Crystal, Symmetry, System, Theory, Remark, Result, expt.
Ta2Ni5Pd, "P4/mmm, #123", -, r²SCAN, -, formation energy per atom -0.3 eV atom⁻¹, -
HfZr2Pt4Sb4, "I-42m, #121", p-type transport, HSE06 with spin–orbit coupling, -, Seebeck coefficient S at T = 300 K and doping concentration 1e+18 cm⁻³ 512 μV/K; Seebeck coefficient S at T = 300 K and doping concentration 1e+19 cm⁻³ 319 μV/K; Seebeck coefficient S at T = 300 K and doping concentration 1e+20 cm⁻³ 154 μV/K; Seebeck coefficient S at T = 300 K and doping concentration 1e+21 cm⁻³ 55 μV/K, -
Ti4ZnC2Sb, "P-6m2, #187", -, r²SCAN, -, wavelength of the reflectance dip 410 nm; reflectance at the dip 40 %, -
Rb3SmY2S6, "C2/m, #12", -, r2SCAN+rVV10 shifted to the HSE06 gap, -, index of refraction at 589 nm for light polarized perpendicular to the ab-plane 2.17; refractive index n along [100] at λ = 589 nm 2.27; RI at 589 nm (along b) 2.28, -
Y2NiZn, "Amm2, #38", -, SevenNet-l3i5 (machine-learned potential), without LO-TO splitting, highest-frequency Γ mode without LO–TO splitting 168 cm⁻¹, -
KCdI3, "C2/c, #15", -, HSE, -, magnetic moment per atom 0.0 Bohr magnetons per atom, -
Pd2AlCu, Pmma, 4 + 4 superlattice, r²SCAN, -, ρ 9.216 g cm⁻³; average nearest-neighbour interatomic distance 2.565 angstrom; length of lattice vector a 4.258 angstrom; b-axis lattice constant 3.024 angstrom; lattice parameter c 16.98 angstrom; avg. distance from Cu to its 8 NNs 2.607 angstrom, -
Ba6Bi2NSe, P21/c, -, r2SCAN+rVV10, -, magnetic moment per atom 0.1 Bohr magnetons per atom, -
SrNiF6, "R-3m, #166", -, MACE-MPA-0+D3(BJ) (machine-learned potential), -, volume 13 Å³ per atom, volume = 12.02 Å³/atom (diffraction)
corundum-type Mg4Ta2O9, -, Mg_{i} center, HSE, further charges may be stable, (+/2+) defect level above the top of the valence band 5.09 eV; (+/2+) defect level below the bottom of the conduction band 0.96 eV; (0/+) defect level above the top of the valence band 5.29 eV; (0/+) defect level below the bottom of the conduction band 0.76 eV, -
Ga2Te2S, "Imm2, #44", electron transport, HSE06 with spin–orbit coupling, -, (PF/τ)_max (300 K) 18 ×10¹⁰ W/(m K² s); (PF/τ)_max (600 K) 57 ×10¹⁰ W/(m K² s); (PF/τ)_max (900 K) 100 ×10¹⁰ W/(m K² s), -
Zr2N, "R-3m, #166", -, GGA-PBEsol, -, ρ 6.823 g cm⁻³; average nearest-neighbour interatomic distance 2.245 angstrom; length of lattice vector a 3.254 angstrom; lattice parameter c 15.64 angstrom; mean distance between the zirconium site and the 3 closest atoms 2.245 angstrom, -
NiPd6Hg5, "P4/mmm, #123", -, r²SCAN, -, rigidity modulus 38 GPa; Young modulus 103 GPa, -
CuZnP2O7, "C2/m, #12", -, r²SCAN, not the ground state, formation energy per atom -2.0 eV atom⁻¹, -
Ca2Cu7Zn, P-4m2, -, r²SCAN, -, Fermi-level density of states 0.38 per eV per atom, -
P43212 ZnP2(001)/P212121 ZnO2H2(101), -, -, r2SCAN+rVV10, -, interfacial work of separation 0.78 J/m^2; minimum atom–atom distance between film and substrate 1.96 angstrom; interface dipole potential step ΔV 0.33 eV, -
K2PtIn, "R3m, #160", -, r²SCAN, -, magnetic moment per atom 0.0 Bohr magnetons per atom, -
KH2PO4, P-1, electrons, HSE06 with spin–orbit coupling, -, Seebeck coefficient S at T = 900 K and doping concentration 1e+18 cm⁻³ -552 μV/K; Seebeck coefficient S at T = 900 K and doping concentration 1e+19 cm⁻³ -355 μV/K; Seebeck coefficient S at T = 900 K and doping concentration 1e+20 cm⁻³ -170 μV/K, -
zinc-blende ZnSe, -, "diffusion of interstitial N, q = 0, unpaired electrons: 1", r²SCAN, -, Em (3D) 1.25 eV, -
ZnCu4In, "F-43m, #216", -, PET-OMat-S (machine-learned potential), -, volume 14 Å³ per atom, -
CsMgBr3 (caesium magnesium bromide), "P63/mmc, #194", -, r2SCAN+rVV10, -, cesium 5p occupation number per atom 6.0; mean energy of the filled cesium 5p states measured from the valence band edge -6.62 eV; bromine 4p occupation number per atom 5.7; mean energy of the filled bromine 4p states measured from the valence band edge -1.35 eV, -
I41/a BaAu2O4(112)/F-43m ZnS(110), -, -, r2SCAN+rVV10, -, minimum atom–atom distance between film and substrate 1.90 angstrom, -
Hf6In2N, "Fm-3m, #225", -, r²SCAN, -, wavelength of the reflectance dip 440 nm; reflectance at the dip 47 %, -
CaZn2In, "Pmma, #51", -, r²SCAN, -, "plasma energy 5.33 eV; vF,rms 8.34 ×10⁵ m/s; ρ0λ product 15.2 ×10⁻¹⁶ Ω m²; lowest Drude plasma frequency 4.91 eV; maximum Drude plasma frequency 5.62 eV; ρ × λ (best axis) 13.9 ×10⁻¹⁶ Ω m²", -
Ba2Pd4CuGa3, "P-4m2, #115", -, r²SCAN, -, volume 21 Å³ per atom, -
Cr4SbP7, P1, at 10 GPa, r²SCAN, -, volume 13 Å³ per atom, -
ordered Sn0.375Ge0.625Se, "Cm, #8", -, TASK, -, effective mass of electrons 0.25 m0, -
FeNiMn2O6, "R3, #146", -, GGA-PBEsol, not the ground state; doubtful: the cell isn't fully relaxed, density of states within about 0.2 eV of the Fermi energy 0.940 states/eV per atom; degree of spin polarisation around EF -17.18 %; maximum local spin moment 3.672 Bohr magnetons, -
Ba2YAlO5, "P21/c, #14", temperature: 300, HSE, -, "HSE06 BTE lattice thermal conductivity κL in the best-conducting direction at 300 K 2.21 W/(m·K); direction-averaged LTC in the isotopically pure limit at 300 K (phonon BTE at the HSE06 level) 1.88 W/(m·K); four-phonon scattering fraction for heat-carrying phonons at 300 K (BTE, HSE06) 12.6 %; phonon mean free path at 50% cumulative lattice thermal conductivity at 300 K (BTE, HSE06) 20.7 nm; HSE06 lattice thermal conductivity in the a direction at 300 K from the phonon BTE 1.73 W/(m·K); lattice contribution to the thermal conductivity along b at 300 K (Boltzmann transport, HSE06 hybrid functional) 2.21 W/(m·K)", -
LaAsF, "Cmce, #64", -, r²SCAN, -, bulk modulus K 75 GPa, -
Mg2AuIn8, P4/mmm, -, r²SCAN, -, σ_abs/V for a small spherical nanoparticle in water at λ = 400–700 nm 4.6 μm²/μm³; σ_abs/V for a small spherical nanoparticle in water at λ = 700–1350 nm 1.3 μm²/μm³, -
LuCu2Si2, "I4/mmm, #139", -, r²SCAN, -, Re εr at 633 nm wavelength 1.2; imaginary part of the dielectric function at 633 nm 21, -